First-principles data

formula, symmetry, system, expt., functional, remark, result
(311)-oriented L12 Pt3Sn surface, -, 6.0 Å film, -, PET-MAD-S 1.6 (machine-learned potential), -, surface energy 1.6 J/m2
HgBeTe2, "I-42d, no. 122", N_Te center, -, hybrid DFT (HSE06), further charges may be stable, transition level above valence band (+1/-1) 0.03 eV; transition level below conduction band (+1/-1) 1.88 eV
FePd(001) [P4/mmm] grown on SrO(100) [Fm-3m], -, -, -, r2SCAN+rVV10, this method failed a lab check: work of separation, work of separation 1.37 J/m²
BaPd2In3, Cmcm, element: In, -, "r2SCAN, harmonic", -, "lowest optical phonon at Γ (negative if imaginary) by r2SCAN 48 cm⁻¹; highest phonon at Γ without the LO shift by r2SCAN 208 cm⁻¹; lowest phonon among the waves that double the cell (negative if imaginary) by r2SCAN 30 cm⁻¹; most imaginary phonon (negative, or 0 if there is none) by r2SCAN 0 cm⁻¹; top of the phonon spectrum by r2SCAN 208 cm⁻¹; mean phonon frequency by r2SCAN 105 cm⁻¹"
YSc3O6, "P2_1/m, no. 11", at 600 K, -, DFT (r2SCAN), -, median free path (heat carriers) 7.2 nm; median speed (heat carriers) 3.7 km/s; median lifetime (heat carriers) 1.9 ps
Cs3RbK2H6, C2/m, -, -, r2SCAN+rVV10, -, "electrons per atom (filled shells, Cs 5p) 6.0; band centre from the valence band top (filled shells, Cs 5p) -8.42 eV; electrons per atom (filled shells, Rb 4p) 6.0; band centre from the valence band top (filled shells, Rb 4p) -10.57 eV; electrons per atom (filled shells, K 3p) 6.0; band centre from the valence band top (filled shells, K 3p) -13.27 eV"
Cu2CdSiSe2S2, "C2, no. 5", "F_Se center, in the growth that favours it most", -, r2SCAN with HSE06 band edges, further charges may be stable, formation energy with Fermi level in mid gap 1.47 eV
amorphous Si0.4N0.4O0.2, -, "Co_Si center, mean over sites", -, hybrid DFT (HSE06), this method missed its lab check in oxides; a learned potential made the glass, vertical level above valence band (charge -2 to -1) 1.45 eV; vertical level below conduction band (charge -2 to -1) 3.24 eV
amorphous As48Se26Si8Te18, -, -, -, r2SCAN+rVV10, a learned potential made the glass, density 4.592 g/cm³; Young's modulus 19.038 GPa; mean coordination 2.643; mean bond length 2.480 Å; formation energy -0.014 eV/atom
Ti2SiMoC4, P3m1, -, -, DFT (LDA), doubtful: it includes the strain energy of another functional's geometry, formation energy 0.0 eV/atom
UBr3F, "C2/m, no. 12", -, -, hybrid DFT (HSE06), -, calculated band gap 3.0 eV
CdInAsS, R3m, In vacancy, -, r2SCAN+rVV10 with HSE06 band edges, further charges may be stable, zero phonon line (hole capture at charge -2) 0.69 eV
Sc3Ir4Ga, "Pmmm, no. 47", -, -, DFT (r2SCAN), "metallic, and in good metals electrons carry most of the heat", bulk over shear modulus 2.29; longitudinal sound speed 4.89 km/s; transverse sound speed 2.57 km/s; mean sound speed 2.87 km/s; Debye temperature 341 K; minimum lattice thermal conductivity 0.89 W/(m K)
SrIrGa, "P4/nmm, no. 129", -, -, DFT (r2SCAN), -, bulk modulus 45 GPa
V2O5, Pnma, -, "V2O5 (Pmmn): volume 12.80 Å³/atom (292 K, diffraction)", r2SCAN+rVV10, -, volume 14 Å³/atom
Ti3Nb2Ru5, "P4/mmm, no. 123", -, -, DFT (LDA), doubtful: it includes the strain energy of another functional's geometry, formation energy -0.5 eV/atom
(001)-oriented ScHf2Zr3N6 surface, "C2/m, no. 12", half a plane of ScHf2 termination above 3 N, -, DFT (r2SCAN), -, tensile surface stress averaged over directions -1.3 N/m
Ba2AlTaO6, "R-3m, no. 166", -, -, DFT (r2SCAN), -, "rms displacement at 298 K (Ba, c) 0.085 Å; rms displacement at 298 K (Ba, perpendicular to c) 0.075 Å; rms displacement at 298 K (Al, c) 0.061 Å; rms displacement at 298 K (Al, perpendicular to c) 0.068 Å; rms displacement at 298 K (Ta, c) 0.053 Å; rms displacement at 298 K (Ta, perpendicular to c) 0.058 Å"
FeSe2, Pa-3, self-trapped electron, -, DFT (r2SCAN), no self-trapped carrier was found, trapping energy 0.00 eV
Ba2OsInO6, "Fm-3m, no. 225", -, -, hybrid DFT (HSE06), not the ground state, lowest optical phonon at the zone centre (negative if imaginary) 57.55 cm⁻¹
SrAgScTe3, Pnma, Sc vacancy, -, hybrid DFT (HSE06), -, transition level above valence band (+1/-1) 0.15 eV; transition level below conduction band (+1/-1) 1.00 eV; transition level above valence band (-1/-2) 0.23 eV; transition level below conduction band (-1/-2) 0.92 eV; transition level above valence band (-2/-3) 0.32 eV; transition level below conduction band (-2/-3) 0.82 eV
La3Ga5HfO14, P321, -, -, DFT (r2SCAN), signs depend on the cell's orientation, piezoelectric stress coefficient (e11) -0.24 C/m²; piezoelectric stress coefficient (e14) 0.22 C/m²
TiAgF6, "P-1, no. 2", -, -, DFT (r2SCAN), -, lowest optical phonon at the zone centre (negative if imaginary) 90.93 cm⁻¹
InAl3P3Sb, "Pmm2, no. 25", -3% biaxial strain in the (001) plane, -, DFT (r2SCAN), -, lowest optical phonon at the zone centre (negative if imaginary) 64.13 cm⁻¹
CdAlPSe, "R3m, no. 160", -, -, hybrid DFT (HSE06), -, calculated band gap 2.4 eV
BiTl2FeO6, "R3, no. 146", -, -, PBEsol+SOC, not the ground state, "largest spin moment on one atom 3.896 μB; largest orbital moment on one atom, in size 0.027 μB"
Nb5Ga2As, "I4/mcm, no. 140", -, -, DFT (r2SCAN), -, quadrupole coupling size (As) 40.2 MHz; highest NQR line (As) 20.1 MHz
Mn5CrO12, "C2/m, no. 12", -, -, r2SCAN+U+rVV10 and HSE06, -, electronic permittivity 6.45; ionic permittivity 8.39; refractive index 2.54; birefringence 1.110; reflectance below the gap 0.189; electronic polarisability 29.0 Å³ per formula unit
K2Ag2MgBr6, "C2/m, no. 12", -, -, hybrid DFT (HSE06), -, calculated band gap 3.3 eV
MnGe4, "Im-3m, no. 229", -, -, DFT-PBEsol, -, magnetic moment 0.5 μB/atom
SnVSbO6, P-31c, -, -, r2SCAN+U, -, Curie Weiss temperature -41 K
amorphous Hf0.53Al0.39Nb0.08O1.845, -, -, -, r2SCAN+rVV10, a learned potential made the glass, harmonic heat capacity (100 K) 0.134 J/(g K); harmonic heat capacity (150 K) 0.209 J/(g K); harmonic heat capacity (200 K) 0.271 J/(g K); harmonic heat capacity (250 K) 0.320 J/(g K); harmonic heat capacity (300 K) 0.357 J/(g K); harmonic heat capacity (400 K) 0.405 J/(g K)